Simulation summary

[r²SCAN] tetragonal Ga2Se2Te (space group I41md): cell volume per atom = 29 Å³/atom; vs experiment: volume = 28.26 Å³/atom (diffraction)
[r2SCAN+rVV10] Cs4La3YS8 (space group R-3m): cell volume per atom = 31 Å³/atom
[r²SCAN] CaCu8Zn3 (space group P3m1): cell volume per atom = 14 Å³/atom
[MACE-MPA-0 (machine-learned potential)] cubic Cr3Si (space group Fm-3m): cell volume per atom = 11 Å³/atom; vs experiment: Cr3Si (Pm-3n): volume = 11.81 Å³/atom (diffraction)
[r²SCAN] cubic MgZrAgZn (space group F-43m): cell volume per atom = 18 Å³/atom
[rev-vdW-DF2] S (space group P-1), at 1 GPa: cell volume per atom = 24 Å³/atom; vs experiment: S (Fddd) at ambient pressure: volume = 25.52 Å³/atom (diffraction)
[r²SCAN] monoclinic Au7Sn2 (space group C2/c), spin-paired calculation: cell volume per atom = 19 Å³/atom
[r²SCAN] hexagonal SrPd2Pt3 (space group P6/mmm): cell volume per atom = 19 Å³/atom